Experimental results

Researchers measured H4C3O2 (P-1, 18 atoms per cell, 150 K, diffraction) and found that its unit cell volume is 167.4 Å³, or 9.30 Å³ per atom. When EuS (NaCl type, Fm-3m, Z = 4, powder, 303 K, X-ray diffraction) is measured, the unit cell volume is 211 Å³, or 26.37 Å³ per atom.